Calculations on kotulskite (palladium monotelluride) (space group P6$_{3}$/mmc) with r²SCAN yield an a of 4.184 angstrom, a unit cell dimension c of 5.741 angstrom, a density ρ of 8.930 g/cm^3 and a mean nearest-neighbour (NN) spacing of 2.810 angstrom. In the lab, it shows a = 4.152, c = 5.672 Å (diffraction) and a density of 9.18 g/cm³ (kotulskite, nickeline type). With revPBE, we obtain for BaIrO3 (space group Pm-3m) an a of 4.087 angstrom. In experiments on it, a = 4.101 Å (diffraction). With r²SCAN, we obtain for substitutional Sb on the Cd site in tetragonal cadmium zinc oxide (CdZn$_{3}$O$_{4}$) (space group I$\bar{4}$2m) (1-in-4 replacement) an a of 4.726 angstrom, a unit cell dimension c of 9.305 angstrom, an average distance from the dopant site to its 4 nearest neighbors of 2.164 angstrom and a relative change in mean atomic volume of 1.669 %. Calculations on tetragonal BaPt$_{2}$Au$_{4}$ intermetallic (space group I4/mmm) with r²SCAN yield an a of 7.080 angstrom, a unit cell dimension c of 5.536 angstrom, a density ρ of 15.74 g/cm^3 and a mean nearest-neighbour (NN) spacing of 2.816 angstrom. With r²SCAN, we obtain for orthorhombic Pd$_{6}$CuAu$_{2}$Zn$_{3}$ intermetallic (space group Cmmm) (P = 10 GPa) an a of 4.049 angstrom, a b-axis length of 12.15 angstrom, a unit cell dimension c of 6.764 angstrom, a density ρ of 12.90 g/cm^3, a mean nearest-neighbour (NN) spacing of 2.578 angstrom and a shortest Pd–neighbor distance in the first coordination shell of 2.526 angstrom. With r²SCAN, we obtain for orthorhombic MgZn$_{2}$S$_{2}$Te (space group Imm2) (uniaxial [100] strain of -1.6%) an a of 3.968 angstrom, a b-axis length of 4.082 angstrom, a unit cell dimension c of 17.29 angstrom, a density ρ of 4.112 g/cm^3, a mean nearest-neighbour (NN) spacing of 2.423 angstrom and a shortest S–neighbor distance in the first coordination shell of 2.371 angstrom. With r²SCAN, we obtain for hexagonal MgZr$_{3}$ intermetallic (space group P6$_{3}$/mmc) an a of 6.363 angstrom, a unit cell dimension c of 5.143 angstrom, a density ρ of 5.488 g/cm^3 and a mean nearest-neighbour (NN) spacing of 3.137 angstrom. With r²SCAN, we obtain for substitutional Cu on the Zn site (site 1 of 3) in monoclinic Mg$_{2}$Zn$_{3}$Se$_{2}$Te$_{3}$ (space group Cm) (1-in-9 replacement) an a of 7.365 angstrom, a b-axis length of 4.253 angstrom, a unit cell dimension c of 17.75 angstrom, an average distance from the dopant site to its 4 nearest neighbors of 2.560 angstrom and a relative change in mean atomic volume of -1.036 %. With r²SCAN, we obtain for monoclinic barium ruthenium oxide (Ba$_{2}$Ru$_{3}$O$_{8}$) (space group C2/m) (-2.4% biaxial strain parallel to (001)) an a of 11.56 angstrom, a b-axis length of 6.199 angstrom, a unit cell dimension c of 5.573 angstrom, a density ρ of 6.229 g/cm^3, a mean nearest-neighbour (NN) spacing of 2.062 angstrom and a shortest O–neighbor distance in the first coordination shell of 1.941 angstrom. Calculations on TiVMo2N4 (space group P-6m2) with r²SCAN yield an a of 2.815 angstrom, a unit cell dimension c of 11.08 angstrom, a density ρ of 7.575 g/cm^3, a mean nearest-neighbour (NN) spacing of 2.111 angstrom and a separation of the closest pair of atoms of 2.063 angstrom. With GGA-PBEsol, we obtain for tetragonal Fe$_{5}$Ga$_{2}$Al intermetallic (space group I4/mmm) an a of 4.071 angstrom and a unit cell dimension c of 11.09 angstrom. Calculations on 1T-tin(IV) selenide (space group P$\bar{3}$m1) with r2SCAN0 yield an a of 3.810 angstrom and a unit cell dimension c of 6.567 angstrom. Experimentally, it has a = 3.81, c = 6.14 Å (single crystal). With r²SCAN, we obtain for substitutional Ti on the Cu site in stannite copper cadmium tin selenide (1-in-10 replacement) an a of 5.879 angstrom, a unit cell dimension c of 11.59 angstrom, an average distance from the dopant site to its 4 nearest neighbors of 2.537 angstrom and a relative change in mean atomic volume of 1.867 %. With r2SCAN+D4, we obtain for tetragonal lanthanum palladium arsenide (LaPd$_{2}$As$_{2}$) (space group I4/mmm) an a of 4.317 angstrom and a unit cell dimension c of 10.399 angstrom. With r²SCAN, we obtain for orthorhombic silver copper gallium telluride (AgCu$_{2}$GaTe$_{4}$) (space group Fmm2) an a of 8.625 angstrom, a b-axis length of 8.630 angstrom, a unit cell dimension c of 11.84 angstrom, a density ρ of 6.145 g/cm^3 and a mean nearest-neighbour (NN) spacing of 2.585 angstrom. With rev-vdW-DF2, we obtain for LiF (space group Fm-3m) an a of 4.033 angstrom. Experiment gives it a = 4.026 Å. With r²SCAN, we obtain for orthorhombic Pt$_{3}$Ni$_{4}$ intermetallic (space group Immm) (FM state) an a of 2.700 angstrom, a b-axis length of 3.569 angstrom, a unit cell dimension c of 18.60 angstrom, a density ρ of 15.20 g/cm^3 and a mean nearest-neighbour (NN) spacing of 2.574 angstrom. With r²SCAN, we obtain for HfZr3Si8 (space group Cm) (Cm order) an a of 7.362 angstrom, a b-axis length of 7.319 angstrom, a unit cell dimension c of 7.623 angstrom, a density ρ of 5.640 g/cm^3 and a mean nearest-neighbour (NN) spacing of 2.564 angstrom. Calculations on orthorhombic GdPd intermetallic (space group Cmcm) with HSE yield an a of 3.783 angstrom, a b-axis length of 10.524 angstrom and a unit cell dimension c of 4.650 angstrom. Experiment gives GdPd (Cmcm) a = 3.736, b = 10.55, c = 4.548 Å (diffraction, on the paper's own axes). With GGA-PBEsol, we obtain for substitutional Zn on the vanadium site (site 1 of 3) in monoclinic pentavanadium octasulfide (V$_{5}$S$_{8}$) (space group C2/m) (1-in-10 replacement) an a of 11.10 angstrom, a b-axis length of 6.508 angstrom, a unit cell dimension c of 7.787 angstrom, an average distance from the dopant site to its 6 nearest neighbors of 2.436 angstrom and a relative change in mean atomic volume of 1.785 %. Calculations on ilmenite nickel(II) titanate (space group R$\bar{3}$) with optB88-vdW yield an a of 5.047 angstrom and a unit cell dimension c of 13.755 angstrom. When NiTiO3 (R-3) is measured, a = 5.03, c = 13.784 Å (295 K, powder X-ray diffraction). With HSE, we obtain for CaZrTi2O7 (space group C2) an a of 6.681 angstrom, a b-axis length of 9.135 angstrom, a unit cell dimension c of 5.157 angstrom, a density ρ of 3.643 g/cm^3, a mean nearest-neighbour (NN) spacing of 1.881 angstrom and a lattice parameter β (conventional cell) of 100.9 degrees. With rev-vdW-DF2, we obtain for zinc(II) selenide (ZnSe) an a of 5.698 angstrom. Measurements on it find a = 5.667 Å (zinc blende, 300 K). With r²SCAN, we obtain for C14 Laves phase ScTc$_{2}$ (space group P6$_{3}$/mmc) an a of 5.217 angstrom, a unit cell dimension c of 8.541 angstrom, a density ρ of 7.944 g/cm^3, a mean nearest-neighbour (NN) spacing of 2.714 angstrom and a separation of the closest pair of atoms of 2.519 angstrom. Measurements on it find a = 5.223, c = 8.571 Å (MgZn2 type (C14)). Calculations on rhombohedral NaH$_{3}$N$_{3}$C$_{3}$O$_{3}$Cl (space group R3m) (-1.5% biaxial strain parallel to (0001)) with r²SCAN yield an a of 7.939 angstrom, a unit cell dimension c of 10.22 angstrom, a density ρ of 1.675 g/cm^3, a mean nearest-neighbour (NN) spacing of 1.278 angstrom, a shortest N–neighbor distance in the first coordination shell of 1.028 angstrom and a longest N–neighbour distance in the first coordination sphere of 1.028 angstrom. With r²SCAN, we obtain for hexagonal Mg$_{3}$Y$_{3}$RhAgCu (space group P$\bar{6}$) an a of 7.593 angstrom, a unit cell dimension c of 3.938 angstrom, a density ρ of 5.185 g/cm^3 and a mean nearest-neighbour (NN) spacing of 2.813 angstrom. Calculations on substitutional Cd on the Pd site (site 1 of 3) in monoclinic Pd$_{2}$Au$_{3}$Cu intermetallic (space group C2/m) (1-in-12 replacement) with r²SCAN yield an a of 4.051 angstrom, a b-axis length of 12.21 angstrom, a unit cell dimension c of 7.645 angstrom, an average distance from the dopant site to its 12 nearest neighbors of 2.872 angstrom and a relative change in mean atomic volume of 0.653 %. Calculations on Fe substituting for Sn in Ba3Sn2O7 (space group I4/mmm) (1 in 4) with r²SCAN yield an a of 4.123 angstrom, a unit cell dimension c of 21.32 angstrom, an average distance from the dopant site to its 6 nearest neighbors of 1.979 angstrom and a relative change in mean atomic volume of -2.343 %. Calculations on monoclinic InAl$_{7}$As$_{7}$P (space group Cm) (+3% biaxial strain parallel to (100)) with r²SCAN yield an a of 13.21 angstrom, a b-axis length of 4.150 angstrom, a unit cell dimension c of 14.38 angstrom, a density ρ of 3.680 g/cm^3, a mean nearest-neighbour (NN) spacing of 2.465 angstrom and a shortest P–neighbor distance in the first coordination shell of 2.435 angstrom. Calculations on 2H-ScCuO2 (space group P63/mmc) (at 2.5 GPa) with r²SCAN yield an a of 3.201 angstrom, a unit cell dimension c of 11.37 angstrom, a density ρ of 4.625 g/cm^3, a mean nearest-neighbour (NN) spacing of 1.894 angstrom, a shortest Sc–neighbor distance in the first coordination shell of 2.111 angstrom and a longest Sc–neighbour distance in the first coordination sphere of 2.111 angstrom. Experimentally, ScCuO2 (P63/mmc) at ambient pressure has a = 3.216, c = 11.409 Å (11 K, diffraction). Calculations on RuRhAl4 (space group Cmmm) with r²SCAN yield an a of 4.451 angstrom, a b-axis length of 8.384 angstrom, a unit cell dimension c of 4.448 angstrom, a density ρ of 6.240 g/cm^3 and a mean nearest-neighbour (NN) spacing of 2.595 angstrom. With r²SCAN, we obtain for La2AgAuIn2Ga4 (space group C2) (+0.8% biaxial strain in the (001) plane) an a of 6.285 angstrom, a b-axis length of 11.44 angstrom, a unit cell dimension c of 6.232 angstrom, a density ρ of 8.091 g/cm^3, a mean nearest-neighbour (NN) spacing of 2.736 angstrom and a shortest Au–neighbor distance in the first coordination shell of 2.503 angstrom.